DFT results

## VMoO5 [P4/n], V 2p core level, reference: vanadium, in space group 229
DFT (r2SCAN) results
ΔBE (initial-state contribution): 1.26 eV

## CsHgRuCl6 (cesium mercury ruthenium chloride) [P312, no. 149]
r2SCAN+rVV10 results
ΔE_hull: 62 meV/atom
E_coh: 2.94 eV atom⁻¹
density ρ: 3.74 g/cm3
formation energy with SOC: -1.150 eV atom⁻¹

## Ba2Pd4AlSn [P-3m1]
DFT (r2SCAN) results
Ba 5d contribution to N(E_F) in states per eV per Ba atom: 0.48
Pd 4d contribution to N(E_F) in states per eV per Pd atom: 0.25
Al 3p contribution to N(E_F) in states per eV per Al atom: 0.67
Sn 5s contribution to N(E_F) in states per eV per Sn atom: 0.042
Sn 5p contribution to N(E_F) in states per eV per Sn atom: 0.85

## Mg2Rh4In2B [I4/mmm]
DFT (r2SCAN) results
interband part of Im ε(ω) at a photon energy of 0.5 eV: 14
interband part of Im ε(ω) at a photon energy of 0.75 eV: 14
interband part of Im ε(ω) at a photon energy of 1 eV: 19
interband part of Im ε(ω) at a photon energy of 1.25 eV: 20
interband part of Im ε(ω) at a photon energy of 1.5 eV: 21
interband part of Im ε(ω) at a photon energy of 2 eV: 12

## MgZnSe2 (magnesium zinc selenide) [I-42d, no. 122]
r2SCAN+rVV10 results
ΔE(VB1–VB2): 0.00 eV

## GaS2Sc6Te3 [C2/m, no. 12]
DFT (r2SCAN) results
density of states at the Fermi level with spin-orbit coupling: 0.48 per eV per atom

## CaGeSeO6 [P312]
DFT (r2SCAN) results
remark: signs depend on the cell's orientation
nonlinear optical coefficient d22: -1.26 pm/V

## Ca2CoWO6 [P21/c], at 300 K
r2SCAN+U results
lattice component of thermal conductivity (κ_l): 4.7 W/(m·K)
isotopically pure κ_ph: 4.7 W/(m·K)
lattice contribution to the thermal conductivity with 100 nm grains: 3.5 W/(m·K)
lattice thermal diffusivity: 1.7 mm²/s
isochoric heat capacity Cv: 2.79 MJ/(m³ K)
heat-capacity-weighted anharmonic linewidth-to-frequency ratio in percent: 2.3

## La-Pd-Pt-Ga compound LaPdPtGa2 [P4/nmm, no. 129]
DFT (r2SCAN) results
average volume per atom: 19.6 A^3/atom

## La5CoSn [P4/mmm]
DFT (r2SCAN) results
density of states at the Fermi level with spin-orbit coupling: 0.89 per eV per atom

## Zr-Fe-Ga compound ZrFeGa [Imma, no. 74]
r2SCAN + SOC results
local orbital moment on Fe for spin quantisation along the a axis: 0.067 μ_B
orbital magnetic moment of iron with spins along the b axis: 0.054 μ_B

## Sr-Ni-Rh compound Sr6NiRh [C2/m, no. 12]
r2SCAN+rVV10 results
saturation magnetic polarisation J_s: 0.003 T
degree of spin polarisation at the Fermi energy: -1 %

## CsRhS2 [R-3m]
DFT (r2SCAN) results
unit cell dimension a: 3.747 Å
length of lattice vector c: 22.16 Å
density ρ: 5.546 g/cm3
mean NN distance: 2.666 Å
avg. distance from Rh to its 6 NNs: 2.432 Å

## rock-salt calcium sulfide [Fm-3m, no. 225]
DFT (r2SCAN) results
average volume per atom: 23.1 A^3/atom
measured: volume 23.03 Å³/atom (diffraction)

## Mo3WO12 [Cm]
DFT (LDA) results
theoretical minimum vertical band gap: 1.573 eV

## InRh5S8 (indium rhodium sulfide) [F-43m, no. 216]
DFT (r2SCAN) results
average net Bader charge per In atom: 1.27 e
average net Bader charge per Rh atom: 0.58 e
average net Bader charge per S atom: -0.52 e

## Mn3Fe4V6O24 (manganese iron vanadium oxide) [P-1, no. 2]
hybrid DFT (HSE06) results
optical permittivity ε_opt: 4.55
optical index n: 2.13
birefringence: 0.058
below-gap reflectance: 0.131
optical polarizability: 60.9 Å³ per formula unit

## Ca-Ni-Ir-Ga compound Ca2Ni3IrGa4 [P-4m2, no. 115]
DFT (r2SCAN) results
minimum Ni–Ga interatomic distance: 2.38 Å
minimum Ir–Ga interatomic distance: 2.45 Å
minimum Ca–Ga interatomic distance: 3.13 Å

## AsSbSr2Zn [Cmc2_1, no. 36]
r2SCAN+rVV10 results
bulk modulus K: 40 GPa

## TlInF3 [I4/mmm], (100) surface, 4.3 Å film
DFT-PBEsol results
surface electron affinity χ: 3.23 eV

## ZrPd2Cu [I4/mmm]
DFT (r2SCAN) results
heat of formation: -0.61 eV atom⁻¹

## Ba2ScInS5 (barium scandium indium sulfide) [Cmc2_1, no. 36]
r2SCAN+rVV10 results
constant-volume specific heat capacity at 298 K: 0.350 kJ/(kg K)

## Ca2Cu2Fe2O9Sr2 [P4/mmm, no. 123]
r2SCAN+U results
net spin moment: 0.00 Bohr magnetons per atom

## Cd2Hg2SSe3 [P3m1, no. 156]
ωB97X results
theoretical minimum vertical band gap: 4.724 eV

## MgPb2ZnSe4 (magnesium lead zinc selenide) [I-4, no. 82]
hybrid DFT (HSE06) results
electron effective mass m*: 0.45 mₑ

## B3H12Pu [Fm-3c, no. 226]
DFT (r2SCAN) results
maximum integrated spin magnetization within an atomic sphere: 4.41 μ_B

## CrGa [R-3m], (10-11) surface, ending in 2 Ga over CrGa2
DFT (r2SCAN) results
electron work function: 4.52 eV

## Sr-Pd-Ag compound Sr5Pd2Ag2 [Cmce, no. 64]
DFT (r2SCAN) results
Sr 4d contribution to N(E_F) in states per eV per Sr atom: 0.57
Pd 4d contribution to N(E_F) in states per eV per Pd atom: 0.095
Ag 4d contribution to N(E_F) in states per eV per Ag atom: 0.019

## MgZn4O5 (magnesium zinc oxide) [P3m1, no. 156]
HISS results
theoretical E_g (HISS): 3.62 eV
theoretical HISS minimum direct gap minus fundamental gap: 0.00 eV
measured: Mg0.2Zn0.8O (wurtzite, P63mc): band gap 3.58 eV (film, 300 K, UV-Vis transmittance and reflectance)

## SrLaAgS3 (strontium lanthanum silver sulfide) [P2_1/m, no. 11], temp. 300 K
r2SCAN+rVV10 results
50% thermal conductivity accumulation frequency: 38 1/cm
90% thermal conductivity accumulation frequency: 122 1/cm

## La-Ir-Pt compound La2IrPt [Amm2, no. 38]
DFT (r2SCAN) results
product of resistivity and electron mean free path along the least favourable axis: 19.0 ×10⁻¹⁶ Ω m²

## Cd3HgSe4 (cadmium mercury selenide) [Pm, no. 6], ε_biax = -3.6% in the (100) plane, all other strains zero
DFT (r2SCAN) results
mean biaxial stress (tension positive): -4.811 GPa